Calculated properties

## Ag2AlTe2I (space group I-4m2, #119)
r2SCANh results
cell volume per atom: 32.1 Å^3/atom

## L12 YPd3 (space group Pm-3m)
PET-OMAD-S (machine-learned potential) results
cell volume per atom: 16.7 Å^3/atom
expt.: volume = 16.74 Å³/atom (diffraction)

## RbAuPo (space group P63/mmc)
r²SCAN results
cell volume per atom: 36.3 Å^3/atom

## RaCaPb2F8 (space group I-4m2, #119)
r²SCAN results
cell volume per atom: 17.3 Å^3/atom

## CsLiAg2Po2 (space group C2/m, #12)
r2SCAN+rVV10 results
cell volume per atom: 31.0 Å^3/atom

## pyrophanite (manganese titanate)
PET-OMat-S (machine-learned potential) results
remark: not the ground state
cell volume per atom: 11.3 Å^3/atom
expt.: volume = 10.89 Å³/atom (diffraction)

## PbZnS2 (space group P-4m2, #115)
GGA-PBEsol results
cell volume per atom: 25.9 Å^3/atom

## Sr3InAs3 (space group Cm)
r²SCAN results
cell volume per atom: 30.0 Å^3/atom